Simulation summary

Y2RuIr (space group P4/mmm) | r2SCAN | PDOS(EF) of yttrium 4d orbitals per eV per atom of Y: 0.27 | PDOS(EF) of ruthenium 4d orbitals per eV per atom of Ru: 0.43 | PDOS(EF) of iridium 5d orbitals per eV per atom of Ir: 0.44
Sr2AgIn4Al3 (space group P-4m2) | r2SCAN | interband imaginary permittivity ε″ at 0.5 eV: 32 | interband imaginary permittivity ε″ at 0.75 eV: 30 | interband imaginary permittivity ε″ at 1 eV: 25 | interband imaginary permittivity ε″ at 1.25 eV: 23 | interband imaginary permittivity ε″ at 1.5 eV: 26 | interband imaginary permittivity ε″ at 2 eV: 27
tetragonal CoGa3(001) grown on orthorhombic RbO(001) | r²SCAN+rVV10 | shortest film–substrate distance: 3.57 Å | dipole potential step across the interface: 2.81 eV
Cu2Hg0.75Mn0.25SiS4 (space group Pmn21), random solid solution | HSE06 | calculated band-gap energy: 1.84 eV
Sc4Mg (space group I4/m) | r2SCAN | Mg NQCC (absolute value): 0.382 MHz | highest Mg NQR frequency: 0.115 MHz
TiS2 (space group R3m) | rVV10 | frequency of the lowest Γ-point optical mode (negative values denote imaginary frequencies): 103.3 1/cm
Bi3ScSe6 (space group P21/m), p-type carriers | HSE06 + spin-orbit coupling | Seebeck coefficient at 600 K and a carrier concentration of 1e+18 cm⁻³: 414 μV K⁻¹ | Seebeck coefficient at 600 K and a carrier concentration of 1e+19 cm⁻³: 368 μV K⁻¹ | Seebeck coefficient at 600 K and a carrier concentration of 1e+20 cm⁻³: 182 μV K⁻¹ | Seebeck coefficient at 600 K and a carrier concentration of 1e+21 cm⁻³: 71 μV K⁻¹
monoclinic BaCO3 (space group P21/m) | HISS | calculated band-gap energy: 7.16 eV
Ca3ZrSi2O9 (space group P21/c) | r2SCAN | NN Si–O separation: 1.60 Å | NN Zr–O separation: 1.99 Å | NN Ca–O separation: 2.32 Å
TiMn3Pd12 (space group P4/mmm) | r2SCAN | d(log moment)/d(log volume): 0.20 | incompressibility K: 169 GPa
α-quartz-type FePO4 (space group P3121) | r²SCAN+U | NN P–O separation: 1.53 Å | NN Fe–O separation: 1.86 Å
TlBiSnCl6 (space group P42nm) | r²SCAN+rVV10 | E_form: -1.17 eV/atom
C12H7NO3 (space group P-1) | r²SCAN+rVV10 | volume: 9.5 Å^3/atom [observed: volume 10.20 Å³/atom (293 K, diffraction)]
La4IrS3 (space group Cmmm) | r²SCAN+rVV10 | CIE L*: 55 | CIE 1976 a* coordinate: 2 | CIE 1976 b* coordinate: -15 | CIELAB chroma C*: 15
LaBi4AgS8 (space group R3m) | r2SCAN | density ρ: 5.470 g/cm^3 | average nearest-neighbor distance: 2.661 Å | lattice parameter along the a axis: 8.146 Å | lattice constant c: 21.23 Å | average distance from the Bi site to the atoms in its nearest-neighbour shell: 2.808 Å
C5H11N (space group P21/c) | r²SCAN+rVV10 | NN H–N separation: 1.03 Å | NN C–H separation: 1.09 Å
CaCoB (space group P4/nmm) | r²SCAN+rVV10 | N(EF): 0.18 per eV per atom
CsRb2BiF6 (space group R3) | PBEsol | calculated largest Eg near the Fermi energy: 4.873 eV | calculated E_LUMO − E_HOMO: 4.873 eV
Ca3AgHf3F20 (space group P63/m) | r2SCAN | magnetic moment per atom: 0.00 μB/atom
CsTlSnSe3 (space group C2/m) | r²SCAN+rVV10 | effective mass of holes in the a direction: 0.81 m_e | hole effective mass along b: 1.6 m_e | hole effective mass mh* normal to the (001) plane: 8.2 m_e
C18H26 (space group P-1) | r²SCAN+rVV10 | mean Bader basin volume V_Bader of C: 9.4 Å³ | mean Bader basin volume V_Bader of H: 6.5 Å³
hcp Hf (space group P63/mmc), +0.5% (10-10) biaxial strain | HSEsol | volume: 22.2 Å^3/atom [observed: unstrained Hf (P63/mmc): volume 22.35 Å³/atom (diffraction)]
monoclinic LuTaO4(010)/tetragonal CaGeN2(110) heterostructure | r²SCAN+rVV10 with HSE06 band edges | hole barrier from LuTaO4 into CaGeN2: -2.87 eV | electron barrier from CaGeN2 into LuTaO4: -1.17 eV
AlTi4N3 MAX phase | r²SCANh | B0: 221 GPa [observed: bulk modulus 216 GPa (powder, synchrotron X-ray diffraction in a diamond anvil cell to 55 GPa)]
Ba4SrN2S2 (space group C2/m) | r2SCAN | directionally averaged hole effective mass (harmonic mean): 1.694 m_e | max. Γ phonon freq. (computed cell): 349.4 1/cm | mixing energy relative to Sr5N2S2 and Ba5N2S2 in the C2/m structure: 12.11 meV atom⁻¹
RbKAu4P2 (space group I-4m2) | r²SCAN+rVV10 shifted to the HSE06 gap | refractive index n (λ → ∞): 3.42 | optical permittivity ε_opt: 11.7 | refractive index at 589 nm: 3.92 | long-wavelength refractive-index anisotropy: 0.282 | refractive-index anisotropy at 589 nm: 1.920 | photon energy hν at the 1 per micron onset of direct absorption: 0.97 eV
Cs3Cr2Cl9 (space group P63/mmc), (10-10) surface, ending in half a plane of Cs over Cl, from the bulk band edges | r²SCAN+U+rVV10 | surface IP: 6.46 eV
PuRh3 (space group Pm-3m) | HSE12s | calculated band-gap energy: 0.00 eV [observed: band gap 0 eV (AuCu3 type, metallic, no gap)]
ZrMo2Mn (space group F-43m), same cell size and shape as TiMo2Mn | AM05 | calculated band-gap energy: 0.00 eV
MnPa4O10 (space group I4/m) | r2SCAN | B0: 196 GPa
Ca2CrF6 (space group P42/mnm) | r²SCAN+U | in-plane (ab) electron effective mass: 4.2 m_e | effective electron mass in the c direction: 4.9 m_e
Ca4NiSn8 (space group Pmm2) | r2SCAN | spectral width of the hyperbolic regime: 0.00 eV | average interband dielectric loss factor ε″ over the 800–2500 nm band: 55